DFT results

When Hf5 N3 Ti2 [#166] is calculated with PBEsol, the volume is 14.9 Å³/atom.
When Au1 Ge3 La2 Ni4 [#115] is calculated with r²SCAN, the resistivity times mean free path along worst axis is 26.4 ×10⁻¹⁶ Ω m².
When B4 Ir2 Rh3 Sr2 [#69] is calculated with r²SCAN, the unscreened plasma energy of free electrons is 3.32 eV, the least unscreened plasma energy over polarisations is 3.15 eV, the lowest plasmon is 14.61 eV, the sunlight absorbed by an opaque piece is 51 %, the daylight through a 10 nm film is 26 % and the width of hyperbolic range is 0.00 eV.
Measurements on MoTe2 (P21/m) find a formation enthalpy of -84 kJ/mol, or -0.2902 eV/atom (powder, 298.15 K, quoted from O'Hare and Hope). When 3R-MoTe2 [R3m] is calculated with r2SCAN+rVV10, the energy of formation is -0.30 eV/atom.
We ran r²SCAN on Bi1 C2 Ge1 Hf4 [#187] and found that its mean Bader charge (Hf) is 1.68 e, its mean Bader charge (Ge) is -1.22 e, its mean Bader charge (C) is -2.28 e and its mean Bader charge (Bi) is -0.92 e.
We ran r²SCAN on Ta3W4 [I4/mmm] and found that its bulk modulus is 265 GPa.
When N3 Zn1 Zr4 [#194] is calculated with r2SCAN+rVV10, the density of states within about 0.4 eV of the Fermi level is 0.378 states/eV per atom.
When Br1 Cl2 In1 [#2] is calculated with r2SCAN+rVV10, the hole density of states mass is 7.6 m_e, the effective density of valence states at 300 K is 5.3e+20 per cm³ and the distance to the next valence band is 0.00 eV.